Computed values

* SrLaTiO4 (C2/m), u: 4.2, double counting: following, kelvin: 600: PBEsol+DMFT at 600 K with U = 4.2 eV, paramagnetic gap in the paramagnetic DMFT spectral function 0.0 eV, mass enhancement m*/m from DFT+DMFT 2.0, Sommerfeld constant per formula unit calculated within DMFT 22.9 mJ/(mol K²), largest persistent on-site moment along one axis in the paramagnetic DMFT solution 0.5 μB, largest unscreened (instantaneous) local moment along one axis within DMFT 1.36 μB
* Hf2Co7 (Fmmm), double counting: fixed, kelvin: 600: PBEsol+DMFT at 600 K with a fixed double counting, paramagnetic gap in the paramagnetic DMFT spectral function 0.0 eV, mass enhancement m*/m from DFT+DMFT 2.0, Sommerfeld constant per formula unit calculated within DMFT 90.5 mJ/(mol K²), largest persistent on-site moment along one axis in the paramagnetic DMFT solution 0.7 μB, largest unscreened (instantaneous) local moment along one axis within DMFT 1.55 μB
* CoH (Fm-3m), double counting: fixed, kelvin: 600: PBEsol+DMFT at 600 K with a fixed double counting, paramagnetic gap in the paramagnetic DMFT spectral function 0.0 eV, largest persistent on-site moment along one axis in the paramagnetic DMFT solution 1.3 μB, largest unscreened (instantaneous) local moment along one axis within DMFT 1.70 μB
* K2CoP2 (Cmcm), double counting: fixed, kelvin: 600: PBEsol+DMFT at 600 K with a fixed double counting, paramagnetic gap in the paramagnetic DMFT spectral function 0.0 eV, mass enhancement m*/m from DFT+DMFT 4.3, Sommerfeld constant per formula unit calculated within DMFT 46.6 mJ/(mol K²), largest persistent on-site moment along one axis in the paramagnetic DMFT solution 0.8 μB, largest unscreened (instantaneous) local moment along one axis within DMFT 1.44 μB
* FeNiSi (P6_3/mmc), double counting: fixed, kelvin: 600: PBEsol+DMFT at 600 K with a fixed double counting, paramagnetic gap in the paramagnetic DMFT spectral function 0.0 eV, mass enhancement m*/m from DFT+DMFT 2.8, Sommerfeld constant per formula unit calculated within DMFT 40.7 mJ/(mol K²), largest persistent on-site moment along one axis in the paramagnetic DMFT solution 1.4 μB, largest unscreened (instantaneous) local moment along one axis within DMFT 2.10 μB
* Sr2FeTaO6 (I4/m), double counting: following, kelvin: 600: PBEsol+DMFT at 600 K, paramagnetic gap in the paramagnetic DMFT spectral function 3.3 eV, largest persistent on-site moment along one axis in the paramagnetic DMFT solution 4.7 μB, largest unscreened (instantaneous) local moment along one axis within DMFT 4.72 μB [experimental value: Sr2FeTaO6 (alloy, Pnma): band gap = 2.08 eV (nanostructure, diffuse reflectance)]
* CoO2 (Pnnm), double counting: following, kelvin: 600: PBEsol+DMFT at 600 K, paramagnetic gap in the paramagnetic DMFT spectral function 0.0 eV, mass enhancement m*/m from DFT+DMFT 1.9, Sommerfeld constant per formula unit calculated within DMFT 18.9 mJ/(mol K²), largest persistent on-site moment along one axis in the paramagnetic DMFT solution 0.6 μB, largest unscreened (instantaneous) local moment along one axis within DMFT 1.53 μB
* CdCl2-type MnCl2, u: 5.8, double counting: following, kelvin: 600: PBEsol+DMFT at 600 K with U = 5.8 eV, paramagnetic gap in the paramagnetic DMFT spectral function 5.2 eV, largest persistent on-site moment along one axis in the paramagnetic DMFT solution 4.9 μB, largest unscreened (instantaneous) local moment along one axis within DMFT 4.88 μB
* ScNbMn2Si2 (P-62m), double counting: fixed, kelvin: 600: PBEsol+DMFT at 600 K with a fixed double counting, paramagnetic gap in the paramagnetic DMFT spectral function 0.0 eV, largest persistent on-site moment along one axis in the paramagnetic DMFT solution 2.1 μB, largest unscreened (instantaneous) local moment along one axis within DMFT 2.76 μB
* O'3-NaNiO2 (C2/m), j: 0.3, double counting: following, kelvin: 600: PBEsol+DMFT at 600 K with J = 0.3 eV, paramagnetic gap in the paramagnetic DMFT spectral function 0.6 eV, largest persistent on-site moment along one axis in the paramagnetic DMFT solution 0.9 μB, largest unscreened (instantaneous) local moment along one axis within DMFT 1.23 μB
* tetragonal Mn2Sb (P4/nmm), double counting: fixed, kelvin: 600: PBEsol+DMFT at 600 K with a fixed double counting, paramagnetic gap in the paramagnetic DMFT spectral function 0.0 eV, largest persistent on-site moment along one axis in the paramagnetic DMFT solution 3.7 μB, largest unscreened (instantaneous) local moment along one axis within DMFT 3.82 μB
* Co2Ni (Pnma), u: 4.0, double counting: fixed, kelvin: 600: PBEsol+DMFT at 600 K with U = 4 eV and a fixed double counting, paramagnetic gap in the paramagnetic DMFT spectral function 0.0 eV, mass enhancement m*/m from DFT+DMFT 1.7, Sommerfeld constant per formula unit calculated within DMFT 42.3 mJ/(mol K²), largest persistent on-site moment along one axis in the paramagnetic DMFT solution 0.8 μB, largest unscreened (instantaneous) local moment along one axis within DMFT 1.62 μB
* Ni9Sn (P4/mmm), double counting: fixed, kelvin: 600: PBEsol+DMFT at 600 K with a fixed double counting, paramagnetic gap in the paramagnetic DMFT spectral function 0.0 eV, mass enhancement m*/m from DFT+DMFT 2.0, Sommerfeld constant per formula unit calculated within DMFT 124.2 mJ/(mol K²), largest persistent on-site moment along one axis in the paramagnetic DMFT solution 0.3 μB, largest unscreened (instantaneous) local moment along one axis within DMFT 1.05 μB
* Rb2FeTe2 (Ibam), double counting: following, kelvin: 600: PBEsol+DMFT at 600 K, paramagnetic gap in the paramagnetic DMFT spectral function 1.2 eV, largest persistent on-site moment along one axis in the paramagnetic DMFT solution 3.8 μB, largest unscreened (instantaneous) local moment along one axis within DMFT 3.83 μB
* NiAsO4 (P3_121), double counting: following, kelvin: 600: PBEsol+DMFT at 600 K, paramagnetic gap in the paramagnetic DMFT spectral function 3.7 eV, largest persistent on-site moment along one axis in the paramagnetic DMFT solution 2.7 μB, largest unscreened (instantaneous) local moment along one axis within DMFT 2.76 μB
* SrNi2 (Fd-3m), double counting: fixed, kelvin: 600: PBEsol+DMFT at 600 K with a fixed double counting, paramagnetic gap in the paramagnetic DMFT spectral function 0.0 eV, mass enhancement m*/m from DFT+DMFT 1.5, Sommerfeld constant per formula unit calculated within DMFT 8.9 mJ/(mol K²), largest persistent on-site moment along one axis in the paramagnetic DMFT solution 0.1 μB, largest unscreened (instantaneous) local moment along one axis within DMFT 0.94 μB